Experimental results

- ThSi2 (hexagonal, P6/mmm, Z = 1): unit cell volume (measured) 61.13 Å³
- SnP2H14C4O6 (P21/c, Z = 2, 150 K, diffraction): unit cell volume (measured) 552.3 Å³
- SnC2S2N2 (P-1, Z = 2, diffraction): unit cell volume (measured) 277.8 Å³
- Li2ZrF6 (P-31m, Z = 1): unit cell volume (measured) 99.68 Å³
- BaNaZr2F11 (I41/a, 120 atoms per cell, 293 K, diffraction): unit cell volume (measured) 1596 Å³
- Cs (bcc, Im-3m, 2 atoms per cell): unit cell volume (measured) 224.6 Å³
- C6H4FN (P21/c, Z = 4, 100 K, diffraction): unit cell volume (measured) 479.5 Å³
- RbMnBr3 (P63/mmc, Z = 2, diffraction): unit cell volume (measured) 315.5 Å³
- CuH (wurtzite, P63mc, Z = 2): unit cell volume (measured) 33.65 Å³
- MnC6O6N2H6 (P-1, 21 atoms per cell, 293 K, diffraction): unit cell volume (measured) 210.8 Å³
- Tl2SnAs2S6 (P-3, Z = 1, diffraction): unit cell volume (measured) 276.8 Å³
- Ho3Ge4Pd4 (Immm, Z = 2, diffraction): unit cell volume (measured) 395.4 Å³
- Na3Li3Ti2F12 (Ia-3d, 160 atoms per cell, diffraction): unit cell volume (measured) 1952 Å³
- Fe7C3 (Pnma, Z = 4, diffraction): unit cell volume (measured) 372.5 Å³
- Sr4OBr6 (hexagonal, P63mc, 22 atoms per cell, X-ray diffraction): unit cell volume (measured) 627.2 Å³
- Na3AuO2 (P42/mnm, 24 atoms per cell, diffraction): unit cell volume (measured) 431.2 Å³
- YbCo2 (Fd-3m, 24 atoms per cell, polycrystal, powder X-ray diffraction): unit cell volume (measured) 360 Å³
- Gd10RuAl3 (P63/mmc, Z = 2, X-ray diffraction): unit cell volume (measured) 768.6 Å³
- Pa3P4 (I-43d, 28 atoms per cell, diffraction): unit cell volume (measured) 560 Å³
- HgS (zinc blende, F-43m, Z = 4, 298 K): unit cell volume (measured) 200.3 Å³
- ZnH14C4P2O8 (C2/c, 116 atoms per cell, 150 K, diffraction): unit cell volume (measured) 1150 Å³
- Rb2SbCl6 (Fm-3m, Z = 4, 293 K, diffraction): unit cell volume (measured) 1043 Å³
- KFeS2 (C2/c, 16 atoms per cell, diffraction): unit cell volume (measured) 396.7 Å³
- HoRhSn (Fe2P type, P-62m, 9 atoms per cell, X-ray diffraction): unit cell volume (measured) 183.9 Å³